Computed values

10H-zinc sulfide / HSEsol / calculated minimum direct band gap: 3.250 eV [experiment: ZnS (β, F-43m): band gap 3.6 eV (0 K)]
LaScNi<sub>2</sub> in No. 38 / r2SCAN (remark: metallic, and in good metals electrons carry most of the heat) / Pugh's ratio B/G: 2.91 / longitudinal wave speed c<sub>L</sub>: 4.03 km/s / transverse sound velocity: 1.96 km/s / v<sub>m</sub>: 2.20 km/s / characteristic Debye temperature Θ: 244 K / theoretical minimum κ<sub>L</sub>: 0.61 W/(m·K)
Pb3Sb2O8 in C2/m, +3% biaxial strain in the (001) plane / rev-vdW-DF2 / m<sub>h</sub>* (harmonic average over directions): 1.482 m₀ / total energy per atom referenced to zero strain: 5.113 meV/atom / mean in-plane normal stress in the tension-positive convention: 1.775 GPa
Ca<sub>2</sub>MgAgN in No. 123 / r2SCAN / imaginary dielectric function ε<sub>2</sub> (interband only) at 0.5 eV: 50 / imaginary dielectric function ε<sub>2</sub> (interband only) at 0.75 eV: 21 / imaginary dielectric function ε<sub>2</sub> (interband only) at 1 eV: 8.3 / imaginary dielectric function ε<sub>2</sub> (interband only) at 1.25 eV: 4.0 / imaginary dielectric function ε<sub>2</sub> (interband only) at 1.5 eV: 2.4 / imaginary dielectric function ε<sub>2</sub> (interband only) at 2 eV: 3.3
NaCu<sub>2</sub>Ag<sub>3</sub>Cl<sub>6</sub> in No. 5 / LDA (remark: doubtful: it includes the strain energy of another functional's geometry) / formation enthalpy: -0.7 eV atom⁻¹
silicon monoselenide in No. 186 / vdW-DF / formation enthalpy: 0.2 eV atom⁻¹
CaIrO3-type NaCoF<sub>3</sub>, (110) slab, 8.5 Å slab / r2SCAN / CBM depth below vacuum: 3.6 eV
C<sub>8</sub>H<sub>16</sub>FeN<sub>4</sub>Na<sub>2</sub>O<sub>4</sub>S<sub>2</sub> in No. 14, (100) slab, H<sub>0.5</sub>O<sub>0.5</sub> (out of HON) termination above 0.5 H (out of 2 H), a half layer of Na, 1.5 H (out of 2 H), H<sub>0.5</sub>O<sub>0.5</sub>N (out of HON) and H / r2SCAN+rVV10 / Δz of surface H (positive away from the slab center): 0.91 Å / Δz of surface O (positive away from the slab center): -0.06 Å
silicon disulfide in No. 14 / r2SCAN+D4 / lattice thermal conductivity along the most conductive direction at 300 K (dispersion-corrected r2SCAN): 8.0 W/(m·K)
ZnInAlTe<sub>4</sub> in No. 82 / r2SCAN+rVV10 / second-order elastic constant C<sub>16</sub>: 0.8 GPa
PrAuPb in No. 194 / r2SCAN / imaginary dielectric function ε<sub>2</sub> (interband only) at 3 eV: 14 / imaginary dielectric function ε<sub>2</sub> (interband only) at 5 eV: 8.6
ordered Hf<sub>2.5</sub>Ti<sub>0.5</sub>In in No. 139 / r2SCAN / n(Hf 5d) per atom summed over filled states: 3.1 / hafnium 5d band centre (filled states only, Fermi level at zero): -1.60 eV / n(Ti 3d) per atom summed over filled states: 2.7 / titanium 3d band centre (filled states only, Fermi level at zero): -1.29 eV / n(In 5s) per atom summed over filled states: 1.0 / indium 5s band centre (filled states only, Fermi level at zero): -6.18 eV
Y<sub>2</sub>IrGe in No. 11 / r2SCAN / volume-normalized absorption cross section of a small nanosphere in water (400–700 nm): 19 μm²/μm³ / volume-normalized absorption cross section of a small nanosphere in water (700–1350 nm): 5.8 μm²/μm³
Ni<sub>2</sub>AuSn<sub>2</sub> in No. 156 / PBEsol+DMFT / largest screened d-shell local moment in the paramagnetic phase: 0.063 μ_B / max. instantaneous d moment: 0.958 μ_B / m*/m<sub>band</sub>: 1.222
cubic K<sub>2</sub>PdCl<sub>6</sub> (111) grown on hexagonal ZnO (0001)A / r2SCAN+rVV10 with HSE06 band edges / hole barrier from the film into the substrate: -0.905 eV / electron barrier from the substrate into the film: -1.29 eV
indium tellurate in No. 150, missing In atom (VIn), Wyckoff 3f, x = 0.71, y = 0, z = 0.5, most favourable chemical potentials for this defect / r2SCAN with HSE06 band edges / E<sub>f</sub>(q = +1, E<sub>F</sub> = E<sub>VBM</sub>): 5.36 eV / E<sub>f</sub>(q = -2, E<sub>F</sub> = E<sub>VBM</sub>): 10.13 eV / E<sub>f</sub>(q = -3, E<sub>F</sub> = E<sub>VBM</sub>): 12.55 eV
Ba<sub>2</sub>CuAu<sub>3</sub>Al<sub>4</sub> in No. 115 / r2SCAN / DOS at the Fermi level (SOC included): 0.59 per eV per atom
VMo2S4 in C2/m / PBEsol / mean atomic volume: 15 A^3/atom [experiment: volume 16.03 Å³/atom (diffraction)]
orthorhombic V<sub>3</sub>B<sub>4</sub> (001)/tetragonal TiGa<sub>3</sub> (001) / r2SCAN+rVV10 / interface separation energy: 4.31 J/m² / shortest interfacial contact distance: 2.30 Å / ΔΦ (film relative to the substrate): -0.19 eV
Hf3Cu2Zn4 in C2/m / r2SCAN / volume-normalized absorption cross section of a small nanosphere in water (400–700 nm): 19 μm²/μm³ / volume-normalized absorption cross section of a small nanosphere in water (700–1350 nm): 6.8 μm²/μm³
Ca<sub>3</sub>Zn<sub>3</sub>Al in No. 63 / r2SCAN / average Ca Bader charge: 1.32 e / average Zn Bader charge: -1.23 e / average Al Bader charge: -0.25 e
rhombohedral RbSmO<sub>2</sub> (10-14)/tetragonal MgAs<sub>4</sub> (100) / r2SCAN+rVV10 / interface separation energy: 0.571 J/m² / shortest interfacial contact distance: 1.90 Å / interface dipole: -1.43 eV
NaMnTiS<sub>3</sub> in No. 2 / HSE06 / calculated band gap E<sub>g</sub>: 1.6 eV
ZnMnCr<sub>4</sub>S<sub>8</sub> in No. 216 / r2SCAN / shear modulus G: 41.7 GPa / elastic modulus: 109 GPa / Poisson's ratio ν: 0.30 / crystal density: 3.83 g/cc / bulk modulus −V(∂P/∂V): 90.6 GPa / A^U: 0.28
AgCr<sub>5</sub>S<sub>8</sub> in No. 11 / r2SCAN / hole mass along an axis tilted 16° from [10−1]: 1.2 m₀ / hole effective mass along the b axis: 3.2 m₀ / hole mass along an axis tilted 23° from [101]: 5.5 m₀
cubic LiF (100)/cubic GaN (100) / r2SCAN+rVV10 / interface separation energy: 1.07 J/m² / shortest interfacial contact distance: 1.94 Å / interface dipole: -1.46 eV
ScRhSn in No. 194 / r2SCAN / 3d-projected local density of states at the Fermi level per eV per scandium atom: 0.42 / 4d-projected local density of states at the Fermi level per eV per rhodium atom: 0.43 / 5s-projected local density of states at the Fermi level per eV per tin atom: 0.023 / 5p-projected local density of states at the Fermi level per eV per tin atom: 0.29
Al<sub>7</sub>BN<sub>8</sub> in No. 8, Hf dopant on an Al site (HfAl), Wyckoff 4b, (x, y, z) = (0.34, 0.24, 0.17) / r2SCAN with HSE06 band edges / number of unpaired electrons in the +1 charge state: 0.00 / number of unpaired electrons in the 0 charge state: 1 / number of unpaired electrons in the -1 charge state: 0.00
As2Se3 in P-3m1, sheet, 3 layers / LDA / surface ionization potential (IP): 5.3 eV
diniobium carbide in No. 58 / HSE06 / calculated band gap E<sub>g</sub>: 0.0 eV [experiment: NbC0.5 (alloy, orthorhombic): band gap 0 eV (a metal, no gap)]
PtCoO<sub>2</sub> in contact with InP (001) / r2SCAN / interface energy: -1.77 J/m²
CsTe<sub>2</sub>O<sub>6</sub> in No. 166 / r2SCAN / total (electronic + ionic) dielectric constant: 22